Computed values

With GFN1-xTB (tight binding), we obtain for rocksalt AgCl (at 2 GPa) a cell volume per atom of 21 A^3/atom. Experimentally, AgCl (Fm-3m) at ambient pressure has a volume of 21.33 Å³/atom (diffraction).
Calculations on Ta (space group Im-3m) (at 4 GPa) with PET-OMAD-S (machine-learned potential) yield a cell volume per atom of 17 A^3/atom. As measured, Ta (Im-3m) at ambient pressure has a volume of 18.06 Å³/atom (diffraction).
With r2SCAN, we obtain for CuGaGeSiAs4 (space group I-4) a cell volume per atom of 22 A^3/atom.
With r2SCAN, we obtain for RaPdZn (space group P4/nmm) a cell volume per atom of 30 A^3/atom.